First-principles data

Within PET-OMAD-S (machine-learned potential), cotunnite-type CaH2 (space group Pnma) is found to have a bulk modulus K of 48 GPa.

FrRb4Au5 (space group P4/mmm) was studied in r2SCAN, where its hole effective mass in the ab plane equals 0.22 m_e and its hole eff. mass (c direction) equals 0.21 m_e.

Within r²SCAN with spin–orbit coupling, conduction electrons in BaBe2Si2O7 (space group Pmn2_1) is found to have a S (300 K, doping 1e+18 cm⁻³) of -391 μV/K, a S (300 K, doping 1e+19 cm⁻³) of -202 μV/K and a S (300 K, doping 1e+20 cm⁻³) of -63 μV/K.

Ba4ZrTi3O12 (space group I4mm) was studied in r2SCAN, where its average electronic dielectric constant equals 5.28.

Within r²SCAN+rVV10, a-ZrO2-Ta2O5-GeO2-TeO2 (25.9 mol% GeO2, 17.6 mol% Ta2O5 and 14.1 mol% TeO2, balance ZrO2) (remark: a learned potential made the glass) is found to have an optical relative permittivity ε_opt of 4.09 and an ε_static of 16.8.

MgZrO3 (space group R-3) was studied in r2SCAN, where its hole effective mass in the ab plane equals 4.0 m_e and its hole eff. mass (c direction) equals 3.4 m_e.

Mn3ZnC (space group Pm-3m) was studied in HSE06, where its electronic density of states near the Fermi level (within about 0.4 eV) equals 0.180 states/eV per atom, its spin polarisation near the Fermi level equals 19.46 % and its largest local magnetic moment (spin contribution) equals 3.662 Bohr magnetons. When it is measured, the ordered moment is 1.3 μB (powder, for Mn, 295 K, neutron diffraction).

Within r2SCAN, Mg5Au2Sn2 (space group Cmce) is found to have a principal EFG component Vzz at the Sn site of 9.56 ×10²¹ V/m² and an asymmetry parameter of the electric field gradient at Sn of 0.87.

Within r²SCAN+rVV10, the 121Sb Mössbauer spectrum of K2AgSb (space group Cmcm) is found to have an isomeric shift of Sb referred to InSb of 1.12 mm/s, an antimony nuclear quadrupole coupling e²Qq of 4.06 mm/s, a principal EFG component Vzz at the Sb site of -9.27 ×10²¹ V/m² and an asymmetry parameter of the electric field gradient at Sb of 0.77.

Within r2SCAN, GaAl2As3 (space group Cc) (remark: signs depend on the cell's orientation) is found to have an electrooptic constant r23 of -0.81 pm/V, an electrooptic constant r13 of -0.79 pm/V, an electrooptic constant r31 of -0.01 pm/V and an electrooptic constant r53 of 0.01 pm/V.

MgRuAs (space group P4/nmm) was studied in PBEsol, where its theoretical bandgap energy equals 0.00 eV.

Within r2SCAN, skutterudite LaOs4As12 is found to have an average partial charge on lanthanum by Bader partitioning of 1.69 e, an average partial charge on osmium by Bader partitioning of -0.13 e and an average partial charge on arsenic by Bader partitioning of -0.10 e.

LuRhO3 (space group Pnma) was studied in r²SCAN with spin–orbit coupling, where its SOC-induced valence-band spin splitting equals 0.00 meV, its valence-band spin-splitting constant equals 0.00 eV Å, its SOC-induced conduction-band spin splitting equals 0.00 meV and its conduction-band spin-splitting coefficient α equals 0.00 eV Å.

Si3Ge (space group C2/m) was studied in r2SCAN, where its wavenumber of the lowest-lying optical phonon at the Brillouin zone centre (negative if imaginary) equals 92.38 cm-1.

CaPd12B4 (space group Im-3) was studied in r2SCAN, where its number of electrons in occupied 4d states per Pd atom equals 9.3, its occupied Pd 4d band centre relative to EF equals -2.85 eV, its number of electrons in occupied 2p states per B atom equals 2.3 and its occupied B 2p band centre relative to EF equals -4.43 eV.

Within HSE06+D3, HHgCl3 (space group P-1) (pressure: 3 GPa) is found to have an a-axis lattice constant of 3.809 Å, a b-axis length of 7.043 Å, a unit cell dimension c of 8.419 Å, a ρ of 4.726 g/cc, a mean NN distance of 1.893 Å and a shortest bond length from Cl to its first coordination sphere of 1.297 Å.

Within HSE06, rock salt EuO is found to have a c33 of 186 GPa, a c44 of 56.7 GPa and a c66 of 56.7 GPa. In experiments on EuO (Fm-3m), the C44 is 54.2 GPa (single crystal, 78 K, ultrasonic velocities).

CaMg3 (space group P6_3/mmc) was studied in LDA, where its electronic density of states near the Fermi level (within about 0.2 eV) equals 0.574 states/eV per atom.

Within PBEsol+DMFT, Sr2ZnNi3Si4N2 (space group C222) is found to have a highest long-lived on-site d-electron moment in the paramagnetic (PM) phase of 0.065 Bohr magnetons, a largest instantaneous d-shell magnetic moment of 0.970 Bohr magnetons and a quasiparticle mass renormalisation of 1.126.

In2NbCl4F2 (space group C2/m) was studied in HSE06, where its max. abs. magnetic moment per Nb atom (within atomic spheres) equals 0.41 Bohr magnetons.

Within PBE+D3, Reuss's bound, as under hydrostatic pressure, trippkeite (CuAs2O4) is found to have a bulk modulus K of 27 GPa.

R-3m NaN3(01-12) on R-3c Ga2O3(01-12) was studied in r²SCAN+rVV10, where its separation work equals 0.83 J/m^2, its d_min (film–substrate) equals 2.09 Å and its interface dipole equals -1.69 eV.

Within r2SCAN, ZrTi2Rh (space group Immm) is found to have a ρλ along the worst axis of 27.3 ×10⁻¹⁶ Ω m².

Within r²SCAN with HSE06 band edges, the F_N defect in Ba2BN2F (space group Pnma) (4c position, (x, y, z) = (0.31, 0.25, 0.74), growth chemical potentials minimizing the defect's E_form) is found to have a defect formation energy with EF halfway between the VBM and CBM of 1.55 eV.

Within r2SCAN, Ca3Cr2H12 (space group P-3m1) is found to have a principal EFG component Vzz at the Cr site of 0.47 ×10²¹ V/m², an asymmetry parameter of the electric field gradient at Cr of 0.11, a magnitude of e²qQ/h at the Cr site of 1.70 MHz and a highest-frequency Cr NQR line of 0.850 MHz.

Within r²SCAN with spin–orbit coupling, conduction electrons in scheelite-type NaReO4 is found to have a S (600 K, doping 1e+18 cm⁻³) of -727 μV/K, a S (600 K, doping 1e+19 cm⁻³) of -529 μV/K, a S (600 K, doping 1e+20 cm⁻³) of -332 μV/K and a S (600 K, doping 1e+21 cm⁻³) of -144 μV/K.

Fe5Rh (space group Cmmm) was studied in r2SCAN, where its plasma frequency ωp equals 4.99 eV, its r.m.s. Fermi speed equals 4.95 ×10⁵ m/s, its product of resistivity and mean free path equals 13.0 ×10⁻¹⁶ Ω m², its lowest Drude plasma frequency equals 4.14 eV, its largest principal value of ωp equals 5.46 eV and its ρ × λ (best axis) equals 11.1 ×10⁻¹⁶ Ω m².

Within r2SCAN, Ba2Gd2Si4O13 (space group C2/c) is found to have an energy above the ground-state hull of 0.0 meV atom⁻¹, a cohesive energy (E_coh) of 6.60 eV per atom and a ρ of 5.25 g/cc.

Within r2SCAN, Nd4Mg3Co2 (space group P2/m) is found to have an electronic density of states at the Fermi level N(EF) of 0.82 per eV per atom.

Within r2SCAN, Eu3IrO7 (space group Cmcm) is found to have a plasma frequency ωp of 0.59 eV, a r.m.s. Fermi speed of 0.56 ×10⁵ m/s, a product of resistivity and mean free path of 89.1 ×10⁻¹⁶ Ω m², a lowest Drude plasma frequency of 0.49 eV, a largest principal value of ωp of 0.74 eV and a ρ × λ (best axis) of 59.2 ×10⁻¹⁶ Ω m².

The (101) facet of SiTe2 (space group I-42d) (outermost layer half a plane of Te, subsurface Te and Si, from the bulk band edges) was studied in HSE06, where its surface ionization potential equals 5.87 eV.

Within r2SCAN, MgPt2Al9 (space group I4_1/amd) is found to have a spectral reflectance R(λ) at 450 nm of 68 %, a spectral reflectance R(λ) at 550 nm of 66 %, a spectral reflectance R(λ) at 633 nm of 69 % and a spectral reflectance R(λ) at 650 nm of 69 %.